r2SCAN predicts that BiSnSbO6 (space group P312) has a distance to the next valence band of 1.10 eV.
PBEsol gives rhombohedral Al2Mg3S5Se (space group R3, no. 146) a calculated band gap of 2.64 eV.
HSE06+BSE predicts that rhombohedral At2ClLa (space group R3m, no. 160) (remark: doubtful) has a binding energy of the lowest direct exciton of 0.516 eV and an energy of the lowest bright exciton of 2.426 eV.
r2SCAN gives Cs3ZnF5 (space group I4/mcm) an electrons per atom (filled shells, Cs 5p) of 5.9, a band centre from the valence band top (filled shells, Cs 5p) of -5.63 eV, an electrons per atom (filled shells, Zn 3d) of 9.9, a band centre from the valence band top (filled shells, Zn 3d) of -3.39 eV, an electrons per atom (filled shells, F 2p) of 5.8 and a band centre from the valence band top (filled shells, F 2p) of -1.76 eV.
r2SCAN gives monoclinic AsCoTe (space group P21/c, no. 14) an electrons per atom (filled shells, Te 5s) of 1.8, a band centre from the Fermi level (filled shells, Te 5s) of -12.25 eV, an electrons per atom (filled shells, Te 5p) of 4.1 and a band centre from the Fermi level (filled shells, Te 5p) of -4.16 eV.
r2SCAN gives tetragonal AlGa5Y (space group P4/mmm, no. 123) a plasma frequency of 6.13 eV, a rms Fermi velocity of 8.82 ×10⁵ m/s, a resistivity times mean free path of 12.2 ×10⁻¹⁶ Ω m², a lowest plasma frequency of 5.57 eV, a highest plasma frequency of 6.39 eV and a resistivity times mean free path along best axis of 11.7 ×10⁻¹⁶ Ω m².
PBEsol+DMFT predicts that monoclinic manganese dibromide (space group C2/m, no. 12) has a calculated band gap of 4.36 eV. Experimentally, MnBr2 (P-3m1) has a band gap of 5.1 eV (film, 2 layers, 1.7 K, scanning tunnelling spectroscopy).
r2SCAN+U predicts that monoclinic O6Sr2UV (space group P21/c, no. 14) has a volume of 13.8 Å³ per atom.
r2SCAN gives monoclinic AuLaSn2 (space group P21/m, no. 11) a mean interband ε2 from 800 to 2500 nm of 36.
GW (G₀W₀@r2SCAN) predicts that monoclinic Al2InSb3 (space group Pm, no. 6) has a calculated widest gap near the Fermi level of 1.430 eV and a calculated gap between filled and empty levels of 1.430 eV.
MACE-MPA-0+D3(BJ) (machine-learned potential) gives cubic Co4Ge4NbTa3 (space group P-43m, no. 215) (+1% [110] uniaxial strain) a lowest optical phonon at the zone centre (negative if imaginary) of 101.0 cm⁻¹.
r2SCAN gives Ta2V3Ga (space group R-3m) a colour CIELAB (L*) of 81, a colour CIELAB (a*) of -1, a colour CIELAB (b*) of 5 and a colour CIELAB (C*) of 5.
r2SCAN predicts that orthorhombic AcLiN4Zr2 (space group Cmcm, no. 63) has a mean Bader basin volume (Li) of 2.5 Å³, a mean Bader basin volume (Ac) of 20.6 Å³, a mean Bader basin volume (Zr) of 11.1 Å³ and a mean Bader basin volume (N) of 14.8 Å³.
r2SCAN gives orthorhombic AlFe2Zr6 (space group Immm, no. 71) a states at the Fermi level of 1.01 per eV per atom.
r2SCAN predicts that orthorhombic Al2Ba3Si2 (space group Immm, no. 71) has an absorption of a small sphere in water (400 to 700 nm) of 13 μm²/μm³ and an absorption of a small sphere in water (700 to 1350 nm) of 4.8 μm²/μm³.
r2SCAN gives tetragonal CoRu3Si4Y2 (space group P-4m2, no. 115) a field gradient Vzz (Y) of -7.48 ×10²¹ V/m², a field gradient's asymmetry (Y) of 0.08, a field gradient Vzz (Co) of -3.14 ×10²¹ V/m², a field gradient's asymmetry (Co) of 0.00, a quadrupole coupling size (Co) of 31.9 MHz and a highest NQR line (Co) of 6.84 MHz.